crystal; space group; system; method; volume [Å³ per atom]; lab value
BeO (beryllium monoxide); P6₃/m, No. 176; 4.5 GPa; SG4; 7.9; BeO (P63mc) at ambient pressure: volume = 6.90 Å³/atom (diffraction)
SnGaNO₄; P2₁, No. 4; -; r2SCAN+rVV10; 12.4; -